DFT results

We ran r2SCAN meta-GGA on LaZn3Al (Cmme) (remark: metallic, and in good metals electrons carry most of the heat) and found that its ratio of bulk modulus to shear modulus is 1.65, its longitudinal acoustic velocity is 4.80 km/s, its v<sub>t</sub> is 2.78 km/s, its average elastic wave velocity v<sub>m</sub> is 3.08 km/s, its characteristic Debye temperature Θ is 341 K and its minimum lattice thermal conductivity is 0.79 W/mK.

We ran r2SCAN+U on Co(BF<sub>4</sub>)F (C2/c) and found that its ratio of bulk modulus to shear modulus is 2.13, its longitudinal acoustic velocity is 3.60 km/s, its v<sub>t</sub> is 1.93 km/s, its average elastic wave velocity v<sub>m</sub> is 2.16 km/s, its characteristic Debye temperature Θ is 275 K and its minimum lattice thermal conductivity is 0.76 W/mK.

When Tb<sub>2</sub>Ru<sub>2</sub>O<sub>7</sub> pyrochlore is calculated with r2SCAN meta-GGA, the ratio of bulk modulus to shear modulus is 2.20, the longitudinal acoustic velocity is 6.53 km/s, the v<sub>t</sub> is 3.47 km/s, the average elastic wave velocity v<sub>m</sub> is 3.88 km/s, the characteristic Debye temperature Θ is 505 K and the minimum lattice thermal conductivity is 1.4 W/mK.

When ErMoO<sub>4</sub>Br (P-1) is calculated with r2SCAN meta-GGA, the ratio of bulk modulus to shear modulus is 2.10, the longitudinal acoustic velocity is 4.10 km/s, the v<sub>t</sub> is 2.21 km/s, the average elastic wave velocity v<sub>m</sub> is 2.47 km/s, the characteristic Debye temperature Θ is 284 K and the minimum lattice thermal conductivity is 0.71 W/mK.

When 4H-ZnS (P6<sub>3</sub>mc) is calculated with r2SCAN meta-GGA, the ratio of bulk modulus to shear modulus is 2.20, the longitudinal acoustic velocity is 5.52 km/s, the v<sub>t</sub> is 2.93 km/s, the average elastic wave velocity v<sub>m</sub> is 3.28 km/s, the characteristic Debye temperature Θ is 362 K and the minimum lattice thermal conductivity is 0.87 W/mK. In experiments on ZnS (F-43m), the transverse speed of sound is 2.78 km/s (from the shear modulus and density). In experiments on ZnS (phase not stated), the Debye temperature is 315 K (calorimetric, low-temperature limit). In experiments on ZnS (sphalerite, F-43m), the longitudinal speed of sound is 5.36 km/s.

We ran r2SCAN meta-GGA on TaAs (P-6m2) (remark: metallic, and in good metals electrons carry most of the heat) and found that its ratio of bulk modulus to shear modulus is 1.63, its longitudinal acoustic velocity is 5.24 km/s, its v<sub>t</sub> is 3.05 km/s, its average elastic wave velocity v<sub>m</sub> is 3.38 km/s, its characteristic Debye temperature Θ is 389 K and its minimum lattice thermal conductivity is 0.94 W/mK.

When Fe13Ga3 (Amm2) is calculated with r2SCAN meta-GGA (remark: metallic, and in good metals electrons carry most of the heat), the ratio of bulk modulus to shear modulus is 2.42, the longitudinal acoustic velocity is 5.47 km/s, the v<sub>t</sub> is 2.82 km/s, the average elastic wave velocity v<sub>m</sub> is 3.16 km/s, the characteristic Debye temperature Θ is 410 K and the minimum lattice thermal conductivity is 1.2 W/mK.

When intermetallic Sr<sub>3</sub>Pt<sub>8</sub>Ga (R3m) is calculated with r2SCAN meta-GGA (remark: metallic, and in good metals electrons carry most of the heat), the ratio of bulk modulus to shear modulus is 3.27, the longitudinal acoustic velocity is 3.53 km/s, the v<sub>t</sub> is 1.64 km/s, the average elastic wave velocity v<sub>m</sub> is 1.85 km/s, the characteristic Debye temperature Θ is 205 K and the minimum lattice thermal conductivity is 0.52 W/mK.

When BaYAgS<sub>3</sub> (barium yttrium silver sulfide) (Cmcm) is calculated with r2SCAN meta-GGA, the ratio of bulk modulus to shear modulus is 1.92, the longitudinal acoustic velocity is 4.37 km/s, the v<sub>t</sub> is 2.42 km/s, the average elastic wave velocity v<sub>m</sub> is 2.70 km/s, the characteristic Debye temperature Θ is 277 K and the minimum lattice thermal conductivity is 0.61 W/mK.

When intermetallic La<sub>3</sub>Ir<sub>2</sub> (R-3) is calculated with r2SCAN meta-GGA (remark: metallic, and in good metals electrons carry most of the heat), the ratio of bulk modulus to shear modulus is 4.74, the longitudinal acoustic velocity is 2.96 km/s, the v<sub>t</sub> is 1.20 km/s, the average elastic wave velocity v<sub>m</sub> is 1.36 km/s, the characteristic Debye temperature Θ is 135 K and the minimum lattice thermal conductivity is 0.33 W/mK.

When intermetallic FePd<sub>4</sub>Au<sub>3</sub> (P4/mmm) is calculated with r2SCAN meta-GGA (remark: metallic, and in good metals electrons carry most of the heat), the ratio of bulk modulus to shear modulus is 3.78, the longitudinal acoustic velocity is 4.03 km/s, the v<sub>t</sub> is 1.78 km/s, the average elastic wave velocity v<sub>m</sub> is 2.01 km/s, the characteristic Debye temperature Θ is 240 K and the minimum lattice thermal conductivity is 0.68 W/mK.

We ran r2SCAN meta-GGA on BaSbO2Cl (Cmcm) and found that its ratio of bulk modulus to shear modulus is 2.05, its longitudinal acoustic velocity is 3.92 km/s, its v<sub>t</sub> is 2.13 km/s, its average elastic wave velocity v<sub>m</sub> is 2.38 km/s, its characteristic Debye temperature Θ is 256 K and its minimum lattice thermal conductivity is 0.60 W/mK.